Computed values

DFT-PBEsol predicts that monoclinic Zn7MgS8 [Pm, No. 6] has a volume of 19.7 Å³/atom. DFT-PBE gives hexagonal VBaS3 [P63/mmc, No. 194] a volume of 22.4 Å³/atom. When VBaS3 (P63/mmc) is measured, the volume is 22.06 Å³/atom (diffraction). DFT (r2SCAN) gives tetragonal InBF4 [I-42m, No. 121] a volume of 17.4 Å³/atom. Experiment gives InBF4 (Pnma) a volume of 16.09 Å³/atom (diffraction). DFT (r2SCAN) predicts that tetragonal InSc2N3 [I4/mmm, No. 139] has a volume of 11.9 Å³/atom. r2SCAN+D4 gives tetragonal PBr6I [P-421m, No. 113] a volume of 37.9 Å³/atom. Experiment gives PBr6I (Pnma) a volume of 33.32 Å³/atom (200 K, diffraction). r2SCAN+rVV10 predicts that rhombohedral Zr3ON2S2 [R-3m, No. 166] has a volume of 15.3 Å³/atom. r2SCAN+rVV10 predicts that tetragonal SnPb5Na2 [P4/mmm, No. 123] has a volume of 28.2 Å³/atom. WC gives KF [Fm-3m] (at 9 GPa) a volume of 15.8 Å³/atom. In experiments on KF (Fm-3m) at ambient pressure, the volume is 19.11 Å³/atom (diffraction).